Calculated properties

We ran r2SCAN on monoclinic Ba2GeIn (P21/m) and found that its gap slope with pressure is -54.8 meV/GPa, its computed gap slope with log volume is 1.52 eV, its computed least direct gap slope with log volume is 2.12 eV, its log moment slope with log volume is 0.07 and its hydrostatic bulk modulus is 27.8 GPa.

We ran r2SCAN on BaZnSiO4 (P63) and found that its gap slope with pressure is 42.0 meV/GPa, its computed gap slope with log volume is -3.48 eV, its computed least direct gap slope with log volume is -3.53 eV and its hydrostatic bulk modulus is 82.8 GPa.

We ran r2SCAN on BaTa(PO4)2 (C2/m) and found that its gap slope with pressure is -41.9 meV/GPa, its computed gap slope with log volume is 2.40 eV, its computed least direct gap slope with log volume is 1.69 eV, its log moment slope with log volume is 0.09 and its hydrostatic bulk modulus is 57.4 GPa.

We ran r2SCAN on monoclinic ordered Sc0.25Al0.75N (Cm) and found that its gap slope with pressure is 28.5 meV/GPa, its computed gap slope with log volume is -5.29 eV, its computed least direct gap slope with log volume is -6.04 eV and its hydrostatic bulk modulus is 186 GPa.

When monoclinic Ag2Ba2S2Se (C2/m) is calculated with r²SCAN+rVV10, the gap slope with pressure is 6.5 meV/GPa, the computed gap slope with log volume is -0.31 eV, the computed least direct gap slope with log volume is -1.31 eV and the hydrostatic bulk modulus is 46.9 GPa.

When RbK2Mn2F7 (I4/mmm) is calculated with r²SCAN+U, the gap slope with pressure is 15.3 meV/GPa, the computed gap slope with log volume is -0.84 eV, the computed least direct gap slope with log volume is -0.87 eV, the log moment slope with log volume is 0.06 and the hydrostatic bulk modulus is 55.3 GPa.

In the lab, N4Sn3 (Fd-3m) shows a bulk modulus of 149 GPa (γ, spinel, equation of state). We ran r2SCAN on spinel N4Sn3 (Fd-3m) and found that its gap slope with pressure is 52.5 meV/GPa, its computed gap slope with log volume is -9.85 eV, its computed least direct gap slope with log volume is -9.85 eV and its hydrostatic bulk modulus is 188 GPa.

When monoclinic CaO6P2 (P21/c) is calculated with r2SCAN, the gap slope with pressure is 55.1 meV/GPa, the computed gap slope with log volume is -3.11 eV, the computed least direct gap slope with log volume is -3.06 eV and the hydrostatic bulk modulus is 56.6 GPa.

We ran r²SCAN+U on Mg2FeRuO6 (R3) and found that its gap slope with pressure is -3.3 meV/GPa, its computed gap slope with log volume is 0.60 eV, its computed least direct gap slope with log volume is 1.45 eV, its log moment slope with log volume is 0.28 and its hydrostatic bulk modulus is 181 GPa.

In experiments on Sb2Se3 (Pnma), the pressure slope of the gap is -140 meV/GPa and the bulk modulus is 30 GPa (powder, pressure-volume equation of state). When monoclinic Sb2Se3 (P21/m) is calculated with r²SCAN+rVV10, the gap slope with pressure is -14.4 meV/GPa, the computed gap slope with log volume is 0.35 eV, the computed least direct gap slope with log volume is -1.63 eV and the hydrostatic bulk modulus is 23.9 GPa.

When triclinic CrO8P2SrZn (P-1) is calculated with r²SCAN+U, the gap slope with pressure is 18.6 meV/GPa, the computed gap slope with log volume is -1.57 eV, the computed least direct gap slope with log volume is -1.66 eV, the log moment slope with log volume is 0.08 and the hydrostatic bulk modulus is 84.6 GPa.

When tetragonal MgNi2O4 (I41/a) is calculated with r²SCAN+U, the gap slope with pressure is 5.6 meV/GPa, the computed gap slope with log volume is -0.99 eV, the computed least direct gap slope with log volume is -1.40 eV, the log moment slope with log volume is 0.99 and the hydrostatic bulk modulus is 177 GPa.

When monoclinic ordered Bi2Te1.5Se1.5 (Cm) is calculated with r²SCAN+rVV10, the gap slope with pressure is -155 meV/GPa, the computed gap slope with log volume is 4.30 eV, the computed least direct gap slope with log volume is 4.30 eV and the hydrostatic bulk modulus is 27.7 GPa.

We ran r²SCAN+U on strontium hexaferrite (Fe12O19Sr) and found that its gap slope with pressure is -19.7 meV/GPa, its computed gap slope with log volume is 3.58 eV, its log moment slope with log volume is 0.10 and its hydrostatic bulk modulus is 182 GPa.

When monoclinic Cu3F4H2O2 (P21/c) is calculated with r2SCAN, the gap slope with pressure is -39.6 meV/GPa, the computed gap slope with log volume is 2.44 eV, the computed least direct gap slope with log volume is 2.44 eV, the log moment slope with log volume is 0.02 and the hydrostatic bulk modulus is 61.7 GPa.

When orthorhombic AgF5Zr (Immm) is calculated with r2SCAN, the gap slope with pressure is -46.3 meV/GPa, the computed gap slope with log volume is 1.79 eV, the computed least direct gap slope with log volume is 4.23 eV and the hydrostatic bulk modulus is 38.8 GPa.